α-Ti3SiC2: calculated and measured properties

Lattice constant c
- calculated, AM05: 17.57 Å
- calculated, HSE06: 17.61 Å
- calculated, HSE06+D3: 17.38 Å
- calculated, vdW-DF2: 17.91 Å
- calculated, r²SCAN: 17.68 Å
- calculated, PBE0: 17.57 Å
- calculated, vdW-DF3-opt2: 17.62 Å
- calculated, PBE: 17.73 Å
- calculated, revPBE+D3: 17.43 Å
- calculated, LDA: 17.43 Å
- calculated, BEEF-vdW: 17.7 Å
- calculated, BLYP: 17.86 Å
- calculated, PBEsol: 17.58 Å
- calculated, B3LYP: 17.7 Å
- measured: 17.67 Å

Band gap
- calculated, TASK: 0.00 eV
- calculated, HSE06: 0.00 eV
- calculated, PBE: 0.00 eV
- calculated, TPSS: 0.00 eV
- calculated, PBEsol: 0.00 eV
- calculated, AM05: 0.00 eV
- calculated, HSEsol: 0.00 eV
- calculated, HISS: 0.00 eV
- calculated, r²SCAN: 0.00 eV
- calculated, rSCAN: 0.00 eV
- calculated, LDA+SOC: 0.00 eV
- calculated, HSE03: 0.00 eV
- calculated, vdW-DF-cx: 0.00 eV
- calculated, LDA: 0.00 eV
- measured: 0 eV (a metal, no gap)

Highest zone-center phonon (calculated without LO-TO splitting)
- calculated, r²SCAN: 682 cm⁻¹
- measured: 678 cm⁻¹ (highest Raman-active mode, A1g, Raman spectroscopy)
- measured: 673 cm⁻¹ (highest Raman-active mode, A1g, Raman spectroscopy)

Lattice thermal conductivity at 300 K
- calculated, r²SCAN: 19 W/(m K)
- measured: 43 W/(m K) (thermal conductivity, ceramic, approximate typical value)
- measured: 32.4 W/(m K) (thermal conductivity, ceramic)

Bulk modulus
- calculated, rev-vdW-DF2: 189 GPa
- calculated, vdW-DF2: 159 GPa
- calculated, HSE06: 205 GPa
- calculated, RPA, on the r²SCAN structure: 188 GPa
- calculated, LDA: 207 GPa
- calculated, revPBE+D3: 206 GPa
- calculated, r²SCAN: 193 GPa
- calculated, r²SCAN+D3: 200 GPa
- calculated, PBE0: 208 GPa
- calculated, PBEsol: 197 GPa
- calculated, PBE: 184 GPa
- calculated, OFR2: 193 GPa
- calculated, MS2: 197 GPa
- calculated, SCAN: 197 GPa
- measured: 190 GPa
- measured: 206 GPa (MAX phase)
- measured: 185.6 GPa (polycrystal, 298 K, resonant ultrasound spectroscopy)

Heat capacity at 300 K
- calculated, r²SCAN: 113.4 J/(K mol Ti3SiC2)
- calculated, PBEsol, quasi-harmonic to first order, at constant pressure, with the electrons' part, if any: 112.8 J/(K mol Ti3SiC2)
- calculated, r²SCAN, quasi-harmonic to first order, at constant pressure, with the electrons' part, if any: 113.4 J/(K mol Ti3SiC2)
- measured: 110 J/(mol K) (heat capacity, polycrystal, 295 K)
- measured: 110 J/(mol K) (heat capacity, ceramic, 298 K)

Density
- calculated, PBEsol: 4.61 g/cm³
- calculated, rev-vdW-DF2: 4.54 g/cm³
- calculated, r²SCAN: 4.51 g/cm³
- calculated, PBE: 4.482 g/cm³
- measured: 4.53 g/cm³ (theoretical (X-ray) density)
- measured: 4520 kg/m³, or 4.52 g/cm³
- measured: 4.51 g/cm³

Thermal expansion at 300 K
- calculated, PBEsol, quasi-harmonic to first order: 6.8 10⁻⁶/K
- calculated, PBEsol: 7 10⁻⁶/K
- calculated, r²SCAN, quasi-harmonic to first order: 7.06 10⁻⁶/K
- calculated, r²SCAN: 7.1 10⁻⁶/K
- measured: 9.1 10⁻⁶/K (298 K)

Poisson's ratio
- calculated, rev-vdW-DF2: 0.198
- calculated, PBEsol: 0.195
- calculated, PBE0: 0.191
- calculated, vdW-DF3-opt2: 0.199
- calculated, PBE: 0.198
- calculated, HSE06: 0.192
- calculated, PBE+D3: 0.195
- calculated, r²SCAN+D4: 0.194
- calculated, LDA: 0.201
- calculated, HSEsol: 0.192
- calculated, SCAN: 0.196
- calculated, OFR2: 0.202
- calculated, PET-OMAD-S (machine-learned potential): 0.207
- calculated, r²SCAN: 0.195
- measured: 0.2 (polycrystal)